Computed values

## TiRuW2N4 [Amm2]
DFT (PBEsol) results
remark: without LO-TO splitting
highest phonon wavenumber at q = 0 (without LO–TO splitting): 671 cm^-1

## KGeO6I [P312], uniaxial strain ε = -1.2% along [1-100]
DFT (PBEsol) results
remark: without LO-TO splitting
highest phonon wavenumber at q = 0 (without LO–TO splitting): 692 cm^-1

## TiIrAl5 [P4/mmm]
DFT (PBEsol) results
remark: without LO-TO splitting
highest phonon wavenumber at q = 0 (without LO–TO splitting): 368 cm^-1

## Eu4MgSe2Te3 [R3m]
MACE-MPA-0 (machine-learned potential) results
remark: without LO-TO splitting
highest phonon wavenumber at q = 0 (without LO–TO splitting): 209 cm^-1

## CdZnSe2 [I-42d]
r²SCAN+rVV10 results
remark: without LO-TO splitting
highest phonon wavenumber at q = 0 (without LO–TO splitting): 220 cm^-1

## GaAl4SbAs4 [Imm2], at 6 gigapascals
DFT (PBEsol) results
remark: without LO-TO splitting
highest phonon wavenumber at q = 0 (without LO–TO splitting): 394 cm^-1

## K2CdSnS4 [C2], uniaxial strain ε = -0.8% along [010]
r2SCAN meta-GGA results
remark: without LO-TO splitting
highest phonon wavenumber at q = 0 (without LO–TO splitting): 351 cm^-1

## CaYB2O6 [R-3]
DFT (PBEsol) results
remark: without LO-TO splitting
highest phonon wavenumber at q = 0 (without LO–TO splitting): 1229 cm^-1

## BaSr(O2)2 [C2/m]
r2SCAN meta-GGA results
remark: without LO-TO splitting
highest phonon wavenumber at q = 0 (without LO–TO splitting): 910 cm^-1

## Sr3GeO5 [P4/ncc]
r2SCAN meta-GGA results
remark: without LO-TO splitting
highest phonon wavenumber at q = 0 (without LO–TO splitting): 803 cm^-1

## Ge2SiN4 [Fd-3m], +2% biaxial strain in the (111) plane
DFT (PBEsol) results
remark: without LO-TO splitting
highest phonon wavenumber at q = 0 (without LO–TO splitting): 816 cm^-1

## Li4TiS4 [I-42m]
DFT (PBEsol) results
remark: without LO-TO splitting
highest phonon wavenumber at q = 0 (without LO–TO splitting): 499 cm^-1

## MgV2O5 [Cmcm]
PBEsol+U results
remark: without LO-TO splitting
highest phonon wavenumber at q = 0 (without LO–TO splitting): 1009 cm^-1
experiment: highest zone-centre phonon 1002 cm⁻¹ (Raman scattering)

## CeSn [Pm-3m]
MACE-MPA-0 (machine-learned potential) results
remark: without LO-TO splitting
highest phonon wavenumber at q = 0 (without LO–TO splitting): 108 cm^-1

## Mg2CdSc6Hg3 [Cmmm], on the lattice of Mg2CdSc6Zn3
r2SCAN meta-GGA results
remark: without LO-TO splitting
highest phonon wavenumber at q = 0 (without LO–TO splitting): 307 cm^-1

## YNiP2 [I-4m2]
HSE06 hybrid DFT results
remark: without LO-TO splitting
highest phonon wavenumber at q = 0 (without LO–TO splitting): 402 cm^-1

## InSbS3 [Cmc2_1]
PET-OMat-S+D3(BJ) (machine-learned potential) results
remark: without LO-TO splitting
highest phonon wavenumber at q = 0 (without LO–TO splitting): 316 cm^-1

## YRh3B2 [P6/mmm]
PET-MAD-S 1.6 (machine-learned potential) results
remark: without LO-TO splitting
highest phonon wavenumber at q = 0 (without LO–TO splitting): 583 cm^-1

## InGa3PSb3 [P3m1], in the InGa3PAs3 lattice
r2SCAN meta-GGA results
remark: without LO-TO splitting
highest phonon wavenumber at q = 0 (without LO–TO splitting): 384 cm^-1

## TaNi5Al4 [P4/mmm]
MACE-MPA-0 (machine-learned potential) results
remark: without LO-TO splitting
highest phonon wavenumber at q = 0 (without LO–TO splitting): 331 cm^-1

## D022 VAl3 [I4/mmm], -0.8% uniaxial strain along [100]
r2SCAN meta-GGA results
remark: without LO-TO splitting
highest phonon wavenumber at q = 0 (without LO–TO splitting): 405 cm^-1

## CsRbPdH4 [Pmmm]
HSE06 hybrid DFT results
remark: without LO-TO splitting
highest phonon wavenumber at q = 0 (without LO–TO splitting): 1846 cm^-1

## rock-salt titanium(III) nitride [Fm-3m], (111) biaxial strain, ε = -1%
r2SCAN meta-GGA results
remark: without LO-TO splitting
highest phonon wavenumber at q = 0 (without LO–TO splitting): 539 cm^-1

## Rb5AuI4 [I4/mmm]
DFT (PBEsol) results
remark: without LO-TO splitting
highest phonon wavenumber at q = 0 (without LO–TO splitting): 90 cm^-1

## Y2TeS [R3m]
BEEF-vdW results
remark: without LO-TO splitting
highest phonon wavenumber at q = 0 (without LO–TO splitting): 291 cm^-1

## BiGaTeO6 [P-31c]
r2SCAN meta-GGA results
remark: without LO-TO splitting
highest phonon wavenumber at q = 0 (without LO–TO splitting): 721 cm^-1

## elpasolite Rb2NaCrF6
r²SCAN+U results
remark: without LO-TO splitting
highest phonon wavenumber at q = 0 (without LO–TO splitting): 536 cm^-1

## InGaS3 [Cmc2_1]
rVV10 results
remark: without LO-TO splitting
highest phonon wavenumber at q = 0 (without LO–TO splitting): 360 cm^-1

## VNi2Si2 [I4/mmm]
HSE06 hybrid DFT results
remark: without LO-TO splitting
highest phonon wavenumber at q = 0 (without LO–TO splitting): 589 cm^-1

## Sr3MoO6 [C2/m]
DFT (PBEsol) results
remark: without LO-TO splitting
highest phonon wavenumber at q = 0 (without LO–TO splitting): 764 cm^-1

## ZnAl4P4S [R3m], on the lattice of ZnGa4P4S
DFT (PBEsol) results
remark: without LO-TO splitting
highest phonon wavenumber at q = 0 (without LO–TO splitting): 478 cm^-1

## MoTlOCl4 [C2], (100) biaxial strain, ε = +1.5%
rVV10 results
remark: without LO-TO splitting
highest phonon wavenumber at q = 0 (without LO–TO splitting): 853 cm^-1